DFT results

a learned potential, harmonic, on a structure that the potential relaxed and DFT didn't gives tetragonal K2CdSiS4 (space group I-42m, #121) a MLIP ratio of the top to the bottom of the first phonon gap (1 if gapless) of 1.19, an EZP (ML potential) of 39.6 meV per atom and a harmonic lattice entropy at 298 K from ML force field phonons of 252.0 J/(mol K).
PET-MAD, harmonic, on a structure that the potential relaxed and DFT didn't gives rhombohedral NaCa4LaN2 (sodium calcium lanthanum nitride) (space group R-3m, #166) a MLIP ratio of the top to the bottom of the first phonon gap (1 if gapless) of 1.08, an EZP (ML potential) of 34.6 meV per atom and a harmonic lattice entropy at 298 K from ML force field phonons of 256.0 J/(mol K).
PET-OMAD-S (machine-learned potential) gives rhombohedral K4BeP2 (potassium beryllium phosphide) (space group R-3m, #166) a lowest zone-center optical phonon frequency (negative if imaginary) of 48.53 cm-1, an αV/3 (300 K) of 29.53 ×10⁻⁶ K⁻¹, an α⊥c(300 K) of 38.77 ×10⁻⁶ K⁻¹, a linear thermal expansion coefficient parallel to the c axis at 300 K of 11.04 ×10⁻⁶ K⁻¹, a macroscopic Grüneisen parameter at 300 K of 1.296 and a heat capacity at 300 K under constant pressure of 166.18 J/(mol K).
PET-OMAD-S (machine-learned potential) gives cubic ruthenium diselenide (RuSe2) (at 4.5 gigapascals) a lowest zone-center optical phonon frequency (negative if imaginary) of 135.2 cm-1, an αV/3 (300 K) of 6.910 ×10⁻⁶ K⁻¹, a macroscopic Grüneisen parameter at 300 K of 1.551, a heat capacity at 300 K under constant pressure of 68.76 J/(mol K) and an absolute entropy at 298.15 K of 78.72 J/(mol K). As measured, RuSe2 (Pa-3) at ambient pressure has a linear thermal expansion coefficient of 8.87 10⁻⁶/K (powder, 298 K, X-ray diffraction), a heat capacity of 69.87 J/(mol K) (298 K) and a standard entropy of 80.8 J/(mol K) (298 K).
PET-OMAD-S (machine-learned potential) predicts that hexagonal intermetallic PtAl3 (space group P-6m2, #187) has a lowest zone-center optical phonon frequency (negative if imaginary) of 101.4 cm-1, an αV/3 (300 K) of 13.66 ×10⁻⁶ K⁻¹, an α⊥c(300 K) of 23.93 ×10⁻⁶ K⁻¹, a linear thermal expansion coefficient parallel to the c axis at 300 K of -6.881 ×10⁻⁶ K⁻¹, a macroscopic Grüneisen parameter at 300 K of 1.717 and a heat capacity at 300 K under constant pressure of 93.64 J/(mol K).
PBEsol, harmonic predicts that cubic MgRu2Sb (magnesium ruthenium antimonide) (space group Fm-3m, #225) has a vibrational entropy at 298 K (PBEsol) of 118.0 J/(mol K), a PBEsol-calculated frequency of the lowest-lying cell-doubling phonon (negative for an unstable mode) of 108 cm-1, a PBEsol maximum zone-center phonon frequency without the nonanalytic term of 312 cm-1, a centroid of the PBEsol phonon density of states of 194 cm-1, a zero-point vibrational energy calculated with PBEsol of 36.2 meV per atom and an ω_upper/ω_lower for the first phonon band gap (PBEsol, 1 if none) of 1.43.
PBEsol, quasi-harmonic to first order, at constant pressure, with the electrons' part, if any gives trigonal YAl2Si2 (yttrium aluminum silicide) (space group P-3m1, #164) a heat capacity at constant pressure at 300 K by PBEsol of 112.5 J/(mol K).
PET-OMAD-S (machine-learned potential) gives Sr2NI (space group R-3m) an absolute entropy at 298.15 K of 151.24 J/(mol K).